crystal, symmetry, system, method, result, experiment
MgTe–ZnTe alloy (15% ZnTe) doped with Na to 10^16 cm⁻³ and grown at 1000 °C at anion share 1, -, -, VASP (PBEsol with hybrid band edges), supersaturation Δμ -1.00 eV, -
tetragonal ScGaAl2N4, P-42m, +2.4% biaxial strain in the (001) plane, PW91, V/N 12.1 Å3/atom, -
hexagonal MoSeTe, P6_3mc, "2D sheet, 4 layers", LDA, cleavage energy E_cl 0.31 J/m^2, -
tetragonal lead titanate, -, "temperature: 300, bands: hse06, carriers: holes, doping: 19", "AMSET (r2SCAN's bands fitted to HSE06's, with spin-orbit coupling)", "hole mobility at room temperature (AMSET) 48 cm²/(V s); hole drift mobility along the second-best axis at room temperature from AMSET 59 cm²/(V s); ratio of POP to total scattering rate for holes in the pristine crystal at room temperature 71 %; 1/τ_POP (holes, pure crystal, 300 K) 43.2 per ps; hole drift mobility μ computed using AMSET at a carrier density of 10¹⁹ cm⁻³ and 300 K 81 cm²/(V s); AMSET-predicted p-type electrical conductivity at a carrier density of 10¹⁹ cm⁻³ and T = 300 K 130 S/cm", -
hexagonal NaSnSb, P6_3mc, -, r2SCAN+rVV10, V/N 31.2 Å3/atom, -
B2 W0.5Mo0.5, Pm-3m, -, PBEsol, D(E) averaged from about 0.2 eV below to about 0.2 eV above E_F 0.535 states/eV per atom; VRH shear modulus G 143.0 GPa; polycrystalline Young's modulus (Hill) 370.9 GPa; elastic stiffness c11 527.7 GPa; elastic stiffness c12 192.6 GPa; elastic stiffness c44 128.6 GPa, -
AlBN2, -, 2D sheet, PW91, calculated energy gap 3.35 eV, -
orthorhombic manganese diselenide, Pnnm, -, r2SCAN, site magnetic moment (max.) 4.31 Bohr magnetons; saturation magnetization 0.00 T; spin polarization ratio at the Fermi energy (absolute value) 0.0 %; energy of the lowest non-ferromagnetic order relative to the ferromagnetic state -86 meV per magnetic atom, "MnSe2 (P-3m1): saturation moment per atom = 1.3 μB (monolayer, film, approximate, MBE-grown on GaSe-seeded GaAs); MnSe2 (cubic, Pa-3): ordered moment = 5 μB (for Mn, 4.2 K)"
monoclinic Be2SbF7, C2/m, -, r2SCAN, V/N 14.8 Å3/atom, -
BeTe, F-43m, "+3.6% biaxial strain in the (110) plane, other dimensions held", GW (G0W0@PBE), calculated energy gap 2.73 eV, "unstrained BeTe (zinc blende, F-43m): band gap = 2.8 eV (300 K, indirect, optical reflection)"
cubic germane, I-43m, -, r2SCAN+D4, magnetic moment 0.00 μB/atom, -
NaGaCl4, I-42m, -, r2SCAN+rVV10, formation enthalpy -1.67 eV per atom, -
monoclinic CoCrO3(PO4), P2_1, -, r2SCAN+U, site magnetic moment (max.) 2.97 Bohr magnetons; saturation magnetization 0.00 T; energy of the lowest non-ferromagnetic order relative to the ferromagnetic state -19 meV per magnetic atom, -
Li2CuSn, F-43m, -, rVV10, V/N 16.0 Å3/atom, volume = 15.49 Å³/atom (diffraction)
tetragonal Ti2MoCo, P4/mmm, -, MACE-MPA-0 (machine-learned potential), min. optical phonon freq. at Γ (imag. as negative) 116.4 cm^-1, -
triclinic LiZnBO3, P1, -, HSE06, magnetic moment 0.00 μB/atom, -
monoclinic KAgHg(CN)3, C2/m, -, r2SCAN+rVV10, ρ 4.23 g/cm3; formation energy with respect to competing phases 344 meV atom⁻¹; E_coh 4.55 eV per atom, -
monoclinic titanyl sulfate, Cc, -, r2SCAN+rVV10, ρ 3.23 g/cm3; formation energy with respect to competing phases 23 meV atom⁻¹; E_coh 5.42 eV per atom, "TiO(SO4) (orthorhombic, Pmn21): density = 2.96 g/cm³"
HfPbSi2N4O2, P1, -, PBE, calculated energy gap 1.48 eV, -
monoclinic Li3Ni4Al3O10, P2/m, -, r2SCAN+U, ρ 4.83 g/cm3; formation energy with respect to competing phases 13 meV atom⁻¹, -
rhombohedral VMoC2, R-3m, -, r2SCAN, magnetic moment 0.00 μB/atom, -
tetragonal thallium monosulfide, I4/mcm, -, r2SCAN, calculated energy gap 0.83 eV, band gap = 0.9 eV
tetragonal Na2Hg3PbBi4, P4/mmm, -, r2SCAN+rVV10, ρ 10.15 g/cm3; formation energy with respect to competing phases 114 meV atom⁻¹; E_coh 1.83 eV per atom; total density of states (TDOS) at E_F 0.36 per eV per atom, -
fluorite-type CoSi2, Fm-3m, +1.5% uniaxial strain along [001], PBEsol, min. optical phonon freq. at Γ (imag. as negative) 324.6 cm^-1; e-ph resistivity at room temperature (I ∥ ab) 9.430 μΩ-cm; c-axis resistivity due to electron-phonon scattering at room temperature 8.998 μΩ-cm; electron-phonon coupling strength λ 0.383; electron mean free path at room temperature 10.62 nm, "unstrained CoSi2 (Fm-3m): resistivity = 15 μΩ cm (single crystal, 298 K, high residual resistivity from defects), resistivity = 17.2 μΩ cm (single crystal, 298 K, high residual resistivity from defects)"